Calculated properties

C14H15N3O4 (P-1, no. 2) by r2SCAN+rVV10 → calculated electronic band gap 1.95 eV
ZrSe2 (R3m, no. 160), lattice fixed to that of MoSe2 by LDA → calculated electronic band gap 0.00 eV [lab value: unstrained ZrSe2 (P-3m1): band gap = 1.18 eV]
Ag2SO3 (P21/c, no. 14) by HSE06 → calculated electronic band gap 3.53 eV [lab value: optical gap = 3.31 eV (powder, UV-vis diffuse reflectance)]
Ga2Ge2Te7 (C2/m) by HSE06 → calculated electronic band gap 0.00 eV
Co5Mo3 (P4/mmm, no. 123) by MS-B86bl (remark: not the ground state) → calculated electronic band gap 0.00 eV
NbRh4Pt4 (I4/mmm, no. 139) by r2SCAN → calculated electronic band gap 0.00 eV
In6Br5Cl (Immm, no. 71) by HSE06 → calculated electronic band gap 1.43 eV
Cu2CoSn (R3m, no. 160), external pressure of 2.5 GPa by HSE06 → calculated electronic band gap 0.00 eV
SrBi7Ti6O24 (P1, no. 1) by r2SCAN → calculated electronic band gap 0.24 eV
AgTeCl5 (Cc) by r2SCAN+rVV10 → calculated electronic band gap 2.42 eV
NaNbN2 (P21/c, no. 14) by HSE06 → calculated electronic band gap 2.52 eV
Tl2S (P-3m1, no. 164), lattice fixed to that of Tl2Se by r2SCAN → calculated electronic band gap 0.46 eV [lab value: unstrained Tl2S (R-3): band gap = 1.0 eV (approximate)]